Al2HgO4 (space group No. 82) by DFT (PBE) → crystal density 5.32 g/cm³, signed distance to the hull of all other phases (positive above) 64 meV/atom, cohesive energy (E_coh) 4.94 eV atom⁻¹
B2MgO4 (space group No. 15) by DFT (r2SCAN) → atomic volume 7.8 Å3/atom
GeO2 (space group No. 62) by hybrid DFT (HSE06) → atomic volume 12.8 Å3/atom [measured: GeO2 (P42/mnm): volume 9.21 Å³/atom (diffraction)]
Br2Cl2CoLi2 (space group No. 6) by r2SCAN+rVV10 → atomic volume 20.3 Å3/atom
YPS4 (space group I-4), on the lattice of InPS4 by PET-MAD-S 1.6 (machine-learned potential) → lowest optical phonon frequency at Γ (imaginary shown as negative) 46.60 1/cm
Ba3NPb (space group No. 123) by DFT (r2SCAN) → spin polarization of the current (negative for minority spin) -69 %, minimum plasma energy ħω_p over all directions 2.11 eV, maximum directional plasma frequency ω_p,max 3.67 eV, ρ × λ 30.0 10⁻¹⁶ Ω m², resistivity–mean free path product along the most favorable axis 18.3 10⁻¹⁶ Ω m², resistivity scaling figure of merit ρ_0 × λ (worst axis) 44.3 10⁻¹⁶ Ω m²
inverse perovskite AlNSc3 by DFT (PBEsol) → PBEsol orientation-averaged coefficient of linear thermal expansion α at room temperature in the full quasiharmonic approximation 8.2 ppm/°C, fraction of the positive thermal expansion canceled by negative-Grüneisen modes at room temperature (PBEsol) 0.0 %, PBEsol-calculated average linear TEC mismatch with a 8 × 10⁻⁶ K⁻¹ target in the range 300–1000 K 1.2 ppm/°C
MgO3Zn2 (space group No. 119), +1% (100) biaxial strain by PET-MAD-S 1.6 (machine-learned potential) → energy relative to the unstrained structure 1.627 meV/atom, average in-plane normal stress (+ tensile, − compressive) 2.260 GPa
ReSTe (space group R3m), sheet, 2 layers by r2SCAN+rVV10+SOC → cleavage energy E_cl 0.45 J/m²
CrLa2NiO6 (space group No. 14) by r2SCAN+U fit to orders, mean field → MFA Curie temperature from a fit to different magnetic orderings 119 K
zinc blende ILi (space group No. 216) by DFT (PBEsol) → atomic volume 31.7 Å3/atom [measured: ILi (Fm-3m): volume 27.00 Å³/atom (diffraction)]
InLuPt2Sc (space group No. 136) by DFT (r2SCAN) → calculated E_g 0.00 eV